Computed values

Q: What does DFT-r2SCAN give for V2O4B (Pnma, orthorhombic)?
A: The largest atomic moment is 1.82 μB, the magnetisation is 0.00 T, the size of the spin polarisation at Fermi level is 0.0 % and the lead of parallel spins over the best other order is -43 meV per magnetic atom.

Q: What does r2SCAN+U give for CoZnSi2O6 (R3, rhombohedral)?
A: The largest atomic moment is 2.53 μB, the magnetisation is 0.00 T and the lead of parallel spins over the best other order is -15 meV per magnetic atom.

Q: What does r2SCAN+U give for Cr2O3 (Pn-3m, cubic)?
A: The largest atomic moment is 2.47 μB, the magnetisation is 0.00 T and the lead of parallel spins over the best other order is -40 meV per magnetic atom.
In the lab, Cr2O3 (R-3c) shows an ordered moment of 2.76 μB (for Cr, extrapolated to 0 K).

Q: What does DFT-HSE06 give for O3-TiNaO2?
A: The largest atomic moment is 0.67 μB, the magnetisation is 0.00 T and the lead of parallel spins over the best other order is -26 meV per magnetic atom.

Q: What does DFT-r2SCAN give for PtCo (P6_3/mmc, hexagonal)?
A: The largest atomic moment is 2.16 μB, the magnetisation is 1.01 T, the size of the spin polarisation at Fermi level is 65 % and the lead of parallel spins over the best other order is 77.1 meV per magnetic atom.
Experiment gives PtCo (L1_0, P4/mmm) a saturation magnetisation of 0.99 T (298 K). Experiment gives PtCo (P4/mmm) an ordered moment of 1.7 μB (for Co, on a powder).

Q: What does r2SCAN+U give for Mo2FeMgO8 (C2/m, monoclinic)?
A: The largest atomic moment is 3.43 μB, the magnetisation is 0.00 T and the lead of parallel spins over the best other order is -5 meV per magnetic atom.

Q: What does DFT-r2SCAN give for Fe9Ti3Ge4 (Pm-3m, cubic)?
A: The largest atomic moment is 2.54 μB, the magnetisation is 0.12 T, the size of the spin polarisation at Fermi level is 2 % and the lead of parallel spins over the best other order is -40 meV per magnetic atom.

Task: estimate the r2SCAN+rVV10 result for MnK2I6 (P2_1/c, monoclinic).
Answer: largest atomic moment 3.62 μB, magnetisation 0.10 T and lead of parallel spins over the best other order 3.6 meV per magnetic atom

Task: estimate the DFT-PBEsol result for CoCu2Li2O5 (C2/m, monoclinic).
Answer: largest atomic moment 0.55 μB, magnetisation 0.00 T, size of the spin polarisation at Fermi level 0.0 % and lead of parallel spins over the best other order -5 meV per magnetic atom

Task: estimate the DFT-r2SCAN result for VMgO3 (P-1, triclinic).
Answer: largest atomic moment 0.73 μB, magnetisation 0.00 T and lead of parallel spins over the best other order -14 meV per magnetic atom

Task: estimate the r2SCAN+U result for spiroffite (Mn2Te3O8).
Answer: largest atomic moment 4.17 μB, magnetisation 0.00 T and lead of parallel spins over the best other order -11 meV per magnetic atom

Task: estimate the DFT-r2SCAN result for La3GeN (Pnma, orthorhombic).
Answer: largest atomic moment 0.14 μB, magnetisation 0.15 T and size of the spin polarisation at Fermi level 12 %